Compound	Symmetry	System	Method	Result	measured
Sc2TcIn	P4/mmm	-	r2SCAN meta-GGA	formation energy -0.4 eV/atom	-
AuZn	Pm3̄m	using the CuZn cell parameters	DFT (PBEsol)	electron-phonon coupling constant λ 0.258; electrons' mean free path at 300 K 26.30 nm	-
YNi₂Zn₇	P6/mmm	-	r2SCAN meta-GGA	density 7.46 g/cm³; cohesive energy 2.65 eV/atom; states at Fermi level 0.36 per eV per atom	-
CoNiSi₄	P4/mmm	-	r2SCAN meta-GGA	density of states within about 0.2 eV of the Fermi level 0.173 states/eV per atom; Drude plasma energy (mean over directions) 5.811 eV; Drude plasma energy (in the basal plane) 5.958 eV; Drude plasma energy (along c) 5.503 eV; resistivity times mean free path, ρλ (mean over directions) 14.56 10⁻¹⁶ Ω m²; resistivity times mean free path, ρλ (in the basal plane) 13.99 10⁻¹⁶ Ω m²	-
CaNi₂B₂	I4/mmm	-	r2SCAN meta-GGA	largest atomic moment 0.18 μB; magnetisation 0.08 T; size of the spin polarisation at Fermi level 16 %; lead of parallel spins over the best other order 0.0 meV per magnetic atom	-
EuSbO₄	P2₁/c	-	r2SCAN meta-GGA	formation energy -2.3 eV/atom	-
LiMn₂CuP₂	P4̄m2	-	HSE06 hybrid DFT	calculated least direct gap 1.75 eV; density 4.19 g/cm³	-
K₂ThP₂	P3̄m1	-	r²SCAN+rVV10	density 4.20 g/cm³; energy above competing phases 61 meV/atom; cohesive energy 3.96 eV/atom	-
NaV4O8	P21/c	-	r²SCAN+U	volume 11 Å³/atom	-
Li₂CuSiP	Amm2	-	DFT (PBE)	formation energy -0.2 eV/atom	-
rock-salt CsCl	Fm3̄m	-	PW91	calculated smallest direct gap 5.119 eV	CsCl (Pm-3m): band gap = 8.3 eV
Ba2NCl	R-3m	-	HSE06@PBE	calculated smallest direct gap 2.047 eV	-
Ca5La4Pd6	R3	-	r2SCAN meta-GGA	density 5.71 g/cm³; energy above competing phases 18 meV/atom; cohesive energy 4.04 eV/atom; states at Fermi level 0.54 per eV per atom	-
Ag2HgI4	I-4	-	r²SCAN+rVV10	net magnetic moment 0.0 μB/atom	-
BaNbO₂(OH)₃	P1	-	r²SCAN+rVV10	density 4.80 g/cm³; energy above competing phases 29 meV/atom; cohesive energy 5.26 eV/atom	-
Sn₂PtS₂Se₄	Cm	free-standing 2D crystal, 1L nanosheet	PET-OMAD-S+D3(BJ) (machine-learned potential)	cleavage energy 0.7 J/m2	-